## CeRbSe2 in R-3m
r²SCAN+rVV10 results
bulk modulus B_0: 37 GPa

## AuAlS2 in R-3m
r²SCAN+rVV10 results
bulk modulus B_0: 91 GPa

## Si2P2O in Cmc21
PET-OMAD-S (machine-learned potential) results
bulk modulus B_0: 32 GPa

## rock-salt YSb in Fm-3m
PET-OMAD-S (machine-learned potential) results
bulk modulus B_0: 66 GPa
experiment: bulk modulus 58 GPa (synchrotron powder X-ray diffraction under pressure)

## B2 PdCu in Pm-3m
GGA-PBEsol results
bulk modulus B_0: 185 GPa

## CHfSiV in P4/mmm
GGA-PBEsol results
bulk modulus B_0: 163 GPa

## ordered Cd0.5Zn0.5Se in R3m
GGA-PBEsol results
bulk modulus B_0: 57 GPa

## AlN2Y in P3m1
GGA-PBEsol results
bulk modulus B_0: 138 GPa

## orthorhombic BeN2Si in Pna21
r²SCAN+rVV10 results
bulk modulus B_0: 238 GPa

## AgO4PbV in P-1
r2SCAN meta-GGA results
bulk modulus B_0: 17 GPa

## EuPdAu4 in R3m
r2SCAN meta-GGA results
bulk modulus B_0: 117 GPa

## scheelite F4LiY
r²SCAN+rVV10 results
bulk modulus B_0: 91 GPa
experiment: bulk modulus 81 GPa